Computed values

| Formula | Space group | Case | experiment | Functional | Computed Eg [eV] |
|---|---|---|---|---|---|
| BiLi₃S₃ | P3̄1m | - | - | HSE06 | 2.8 |
| ZnBaOSe | P6₃mc | - | - | GW (G0W0 from HSE06) | 3.8 |
| ZrAcAsO₂ | Cmcm | - | - | HSE06 | 0.0 |
| C₁₄H₁₄N₆O | Cc | - | - | HSE06 | 5.8 |
| ordered CdSe₀.₈Te₀.₂ | R3m | - | CdSe0.8Te0.2 (alloy, P63mc): band gap 1.56 eV (film, optical absorption) | PBEsol+D3(BJ)+U | 0.0 |
| Ag₃SbCl₈ | C222 | - | - | HSE06 | 1.4 |
| YMg₂Si₂ | P4/mmm | biaxially strained by +1.6% in the (001) plane | - | r²SCAN | 0.0 |
| HfTi3O8 | C222 | - | - | HSE06 | 3.8 |
| AgRh₂Sc | P4/mmm | - | - | LDA | 0.0 |
| Al₂NP | Pmc2₁ | -3% (010) biaxial strain, out-of-plane dimension fixed | - | ωB97X | 6.2 |
| ZrK₂Cs₂Se₄ | C222 | - | - | optB88-vdW | 2.4 |
| C₄H₁₂Cl₂CuN₂₀ | P4nc | - | - | HSE06 | 3.7 |
| ZnRb₃B₅O₁₀ | P2₁/c | - | - | HSE06 | 6.0 |
| GaCoGe | Pnma | - | - | vdW-DF-cx | 0.0 |
| RuAl3 | P4/nmm | - | - | HSE06 | 0.0 |
| C₁₂H₁₃NO₈ | P1̄ | - | - | r2SCAN+rVV10 | 3.3 |